First-principles data

crystal & space group & case & lab value & method & remark & calculated E_gap [eV] \\
\hline
Zn₂AlNO₂ & Cmc2₁ & (100) face, 4.7-Å-thick slab & - & HSE & - & 3.44 \\
Ba₂Pt₄AgSn₃ & P4̄m2 & - & - & r²SCAN & - & 0.00 \\
CaTa₂O₆ (calcium metatantalate) & Pm3̄ & - & CaTa2O6 (phase not stated): band gap = 4.0 eV & HSE & - & 3.99 \\
Bi₆NpO₁₂ & R3̄ & - & - & HSE & - & 3.40 \\
Rb₃K₂PuO₆ & C2/m & - & - & HSE & - & 3.53 \\
Pt₅P₂ & C2/c & - & - & r²SCAN & - & 0.00 \\
TeSO₄ & Cc & - & - & HSE & - & 4.19 \\
Ge2SbTe2 & R3m & - & - & vdW-DF3-opt2 & - & 0.24 \\
V₆MnNi & Pm3̄ & - & - & r²SCAN & - & 0.00 \\
Ti₄PAsBiSb & P2/m & - & - & LAK & - & 0.00 \\
Ca₂Tc₃O₈ & C2/m & - & - & r²SCAN & - & 1.76 \\
MgAu₂Ga & P6₃/mmc & - & - & WC & - & 0.00 \\
Ba₂MgF₆ & I4/mmm & +0.75% shear deformation between [001] and [100] & - & HSE & - & 9.08 \\
Bi3AuO6 & P2/m & - & - & HSE06 with spin-orbit coupling & - & 2.38 \\
InGa₄P₂As₃ & R3m & - & - & GGA-PBEsol & - & 0.54 \\
CdGaSbSe & R3m & - & - & MS2 & - & 0.47 \\
NaMnVF₆ & P312 & - & - & HSE & - & 3.50 \\
Cu₃VTe₂Se₂ & Cmm2 & - & - & HSE & - & 1.20 \\
CaMo2O4 & I41/amd & +3.6% uniaxial strain along [100] & - & LDA & - & 0.00 \\
Sc₄Al₃N₇ & R3̄m & - & - & HSE & - & 1.16 \\
CuFeBi & P4/nmm & +1.6% uniaxial strain along [001] & - & HISS & - & 0.00 \\
Fr₂CuCrSe₄ & Fddd & - & - & r²SCAN+rVV10 & - & 0.00 \\
InAl₃Sb₂As₂ & Cm & (010) biaxial strain, ε = -1.6% & - & r²SCANh & - & 0.85 \\
Tl₂O (dithallium oxide) & R3̄m & -0.75% [112̄0] uniaxial strain & - & rev-vdW-DF2 & - & 0.50 \\
Sr₂YSbO₆ & R3̄ & - & - & HSE & - & 5.73 \\
Tl2Hg3Se4 & C2/c & - & optical gap = 1.57 eV (at an unstated temperature) & B3LYP & it relaxed far from the starting structure & 2.64 \\
NbVGeC & P3̄m1 & - & - & r²SCAN & - & 0.00 \\
Y₁₀OsAl₃ & P6₃/mmc & - & - & r²SCAN & - & 0.00 \\
Zr₂Rh₆B & Fm3̄m & - & - & r²SCAN+D3(BJ) & - & 0.00 \\
La₂Mg₄CoPt & Amm2 & - & - & r²SCAN & - & 0.00 \\
BPO₄NH₃ & P1 & - & - & HSE & - & 8.04 \\
BaPH & R3m & - & - & HSE & - & 1.50 \\